## high-temperature barium germanate, neutral oxygen vacancy, O-rich growth conditions
DFT-HSE06 results
E_f: 3.43 eV

## orthorhombic CsAl3P6O20 (space group Aea2)
DFT-r2SCAN results
electron effective mass along [010]: 0.52 m₀
electron effective mass along the c axis: 0.53 m₀
electron effective mass me* along the a direction: 0.53 m₀

## Ta3O7F (space group Cmmm)
DFT-r2SCAN results
E(VB) − E(VB−1): 0.01 eV

## L12 Ni3Fe (space group Pm-3m), uniaxial strain ε = -1% along [110]
DFT-PBEsol results
average volume per atom: 10.6 Å3/atom
expt.: unstrained Ni3Fe (Pm-3m): volume = 11.14 Å³/atom (diffraction)